Values from experiment

## Ru2Ge3 (Ru2Sn3 type, high-temperature, P-4c2, Z = 4, 1073 K)
Lab-measured results
conventional cell volume: 328 Å³

## Ga (Cmce, 8 atoms per cell, diffraction)
Lab-measured results
conventional cell volume: 156 Å³

## LaNi5 (P6/mmm, Z = 1)
Lab-measured results
conventional cell volume: 87 Å³

## Ti8S3 (C2/m, 88 atoms per cell, diffraction)
Lab-measured results
conventional cell volume: 1360 Å³

## LiBF4 (P3121, Z = 3, 200 K, diffraction)
Lab-measured results
conventional cell volume: 228 Å³

## NaMnC3N3 (R-3, hexagonal axes, Z = 6, 300 K, diffraction)
Lab-measured results
conventional cell volume: 730 Å³

## H12C6NClO2 (P212121, 88 atoms per cell, 298 K, diffraction)
Lab-measured results
conventional cell volume: 806 Å³

## KNiCl3 (hexagonal, P63cm, 30 atoms per cell)
Lab-measured results
conventional cell volume: 714 Å³

## Sr2ZnGe2O7 (P-421m, Z = 2, diffraction)
Lab-measured results
conventional cell volume: 354 Å³

## Rb2Zn5Sb4 (Cmcm, 44 atoms per cell, 200 K, diffraction)
Lab-measured results
conventional cell volume: 1170 Å³

## Mn2SnO4 (spinel, Fd-3m, 56 atoms per cell)
Lab-measured results
conventional cell volume: 697 Å³

## YVO4 (zircon, I41/amd, Z = 4)
Lab-measured results
conventional cell volume: 319 Å³

## CuH3C2N4 (P21/c, Z = 8, 293 K, diffraction)
Lab-measured results
conventional cell volume: 808 Å³

## CsCaF3 (perovskite, Pm-3m, Z = 1)
Lab-measured results
conventional cell volume: 92 Å³

## BaNi2P2O8 (R-3, hexagonal axes, 39 atoms per cell, diffraction)
Lab-measured results
conventional cell volume: 464 Å³

## ErTeAs (Pnma, 12 atoms per cell, 153 K, diffraction)
Lab-measured results
conventional cell volume: 291 Å³

## Tl2Ba2CuO6 (tetragonal, 2201, I4/mmm, Z = 2)
Lab-measured results
conventional cell volume: 341 Å³

## YMg (Pm-3m, 2 atoms per cell, diffraction)
Lab-measured results
conventional cell volume: 55 Å³

## Ba3SnO (Imma, Z = 4, single crystal, 100 K, single-crystal XRD)
Lab-measured results
conventional cell volume: 640 Å³

## Cs2U2Se3O16 (P-421m, 46 atoms per cell, 150 K, diffraction)
Lab-measured results
conventional cell volume: 792 Å³

## TaTe4 (P4/mcc, 10 atoms per cell, X-ray diffraction)
Lab-measured results
conventional cell volume: 289 Å³

## Cr2GaN (MAX phase, P63/mmc, 8 atoms per cell)
Lab-measured results
conventional cell volume: 91 Å³

## Ni3S2 (heazlewoodite, R32, hexagonal axes, Z = 3)
Lab-measured results
conventional cell volume: 204 Å³

## CuH12C6S2N4O (Cc, 104 atoms per cell, 293 K, diffraction)
Lab-measured results
conventional cell volume: 1170 Å³